According to PBEsol, wurtzite ZnTe in #186 has a wavenumber of the lowest-lying optical phonon at the Brillouin zone centre (negative if imaginary) of 39.59 1/cm, a mean phonon thermal conductivity κ_ph at a temperature of 300 K of 18.24 W/(m K), a lattice contribution to the thermal conductivity normal to the c axis at 300 K of 18.19 W/(m K), a lattice thermal conductivity parallel to c (300 K) of 18.33 W/(m K) and an average κ_L at 300 K (isotopically pure) of 18.94 W/(m K). In experiments on ZnTe (F-43m), the thermal conductivity is 0.18 W/(cm K) (300 K, lattice part) and the thermal conductivity is 18 W/(m K) (300 K).
At the PBEsol level, AgAl6 in #148 shows a wavenumber of the lowest-lying optical phonon at the Brillouin zone centre (negative if imaginary) of 100.2 1/cm, a phonon-limited basal-plane resistivity at 300 K of 6.617 μΩ cm, a phonon-limited resistivity along the c axis at 300 K of 6.546 μΩ cm, an electron-phonon coupling constant λ of 0.476 and an electronic mean free path at T = 300 K of 12.84 nm.
According to PET-OMAD-S (machine-learned potential), Ti2Pt2GeSi in #115 has a wavenumber of the lowest-lying optical phonon at the Brillouin zone centre (negative if imaginary) of 104.9 1/cm.
According to LDA, Au3TaS2Te2 in Cmm2 has a wavenumber of the lowest-lying optical phonon at the Brillouin zone centre (negative if imaginary) of 34.81 1/cm.
According to r2SCAN, hexagonal VB2 (-0.75% [11-20] uniaxial strain) has a wavenumber of the lowest-lying optical phonon at the Brillouin zone centre (negative if imaginary) of 475.8 1/cm, an electron-phonon coupling constant λ of 0.323 and an electronic mean free path at T = 300 K of 9.440 nm.
According to MACE-MPA-0 (machine-learned potential), NbWMoNi in #216 has a wavenumber of the lowest-lying optical phonon at the Brillouin zone centre (negative if imaginary) of 117.6 1/cm.
According to PBE, naquite (FeSi) has a wavenumber of the lowest-lying optical phonon at the Brillouin zone centre (negative if imaginary) of 209.3 1/cm.
According to PBE, NbP in #109 has a wavenumber of the lowest-lying optical phonon at the Brillouin zone centre (negative if imaginary) of 182.2 1/cm.
At the PET-MAD-S 1.6+D3(BJ) (machine-learned potential) level, α-AlF3 shows a wavenumber of the lowest-lying optical phonon at the Brillouin zone centre (negative if imaginary) of 138.4 1/cm, a mean phonon thermal conductivity κ_ph at a temperature of 300 K of 20.41 W/(m K), a lattice contribution to the thermal conductivity normal to the c axis at 300 K of 17.48 W/(m K), a lattice thermal conductivity parallel to c (300 K) of 26.25 W/(m K) and an average κ_L at 300 K (isotopically pure) of 20.41 W/(m K). In experiments on AlF3 (phase not stated), the thermal conductivity is 0.31 W/(m K) (cross-plane, 0.194-0.544 um film on sapphire).
According to PBEsol, delafossite CuAlO2 in #166 has a wavenumber of the lowest-lying optical phonon at the Brillouin zone centre (negative if imaginary) of 154.8 1/cm, a relative permittivity ε_r (electronic contribution, averaged over directions) of 5.652, a mean phonon thermal conductivity κ_ph at a temperature of 300 K of 59.76 W/(m K), a lattice contribution to the thermal conductivity normal to the c axis at 300 K of 54.71 W/(m K), an average κ_L at 300 K (isotopically pure) of 60.58 W/(m K) and a mean long-wavelength refractive index of 2.377. In experiments on it, the electronic permittivity is 5.1 (single crystal, in the basal plane, fit to refractive-index dispersion from interference fringes) and the thermal conductivity is 3.5 W/(m K) (delafossite, 298 K).
According to PBEsol, SrCP2 in #166 has a wavenumber of the lowest-lying optical phonon at the Brillouin zone centre (negative if imaginary) of 98.28 1/cm.
At the PBE+rVV10L level, fluorite-type PtAl2 in #225 ((110) in-plane biaxial strain of +3%) shows a wavenumber of the lowest-lying optical phonon at the Brillouin zone centre (negative if imaginary) of 213.8 1/cm.
At the PET-OMAD-S (machine-learned potential) level, Ta2AgAl5 in #123 shows a wavenumber of the lowest-lying optical phonon at the Brillouin zone centre (negative if imaginary) of 47.19 1/cm.
According to PET-OMat-S (machine-learned potential), SrAg2As2 in P4/nmm has a wavenumber of the lowest-lying optical phonon at the Brillouin zone centre (negative if imaginary) of 40.06 1/cm.
At the PBEsol level, AgCuAl2 in P4/mmm shows a wavenumber of the lowest-lying optical phonon at the Brillouin zone centre (negative if imaginary) of 75.51 1/cm.
According to GFN1-xTB (tight binding), RuO2 in #136 (P = 3 GPa) has a wavenumber of the lowest-lying optical phonon at the Brillouin zone centre (negative if imaginary) of 160.5 1/cm.
At the PBE level, alpha-Mg ((0001) in-plane biaxial strain of +0.5%) shows a wavenumber of the lowest-lying optical phonon at the Brillouin zone centre (negative if imaginary) of 160.5 1/cm.
At the PBE level, CoAuAl2 in #225 shows a wavenumber of the lowest-lying optical phonon at the Brillouin zone centre (negative if imaginary) of 104.8 1/cm.
At the PBE level, alpha-Ti ((0001) in-plane biaxial strain of -0.8%) shows a wavenumber of the lowest-lying optical phonon at the Brillouin zone centre (negative if imaginary) of 128.9 1/cm.
At the PET-MAD-S 1.6 (machine-learned potential) level, TaWSi in #156 shows a wavenumber of the lowest-lying optical phonon at the Brillouin zone centre (negative if imaginary) of 80.33 1/cm.
At the MACE-MPA-0 (machine-learned potential) level, Ti3CN2 in #164 shows a wavenumber of the lowest-lying optical phonon at the Brillouin zone centre (negative if imaginary) of 151.8 1/cm.
At the PBEsol level, HfWCN in P3m1 shows a wavenumber of the lowest-lying optical phonon at the Brillouin zone centre (negative if imaginary) of 125.0 1/cm.
At the LDA level, LiPtAl2 in #225 shows a wavenumber of the lowest-lying optical phonon at the Brillouin zone centre (negative if imaginary) of 198.4 1/cm.
According to EAM (force field), W4Ti in R-3m has a wavenumber of the lowest-lying optical phonon at the Brillouin zone centre (negative if imaginary) of 136.6 1/cm.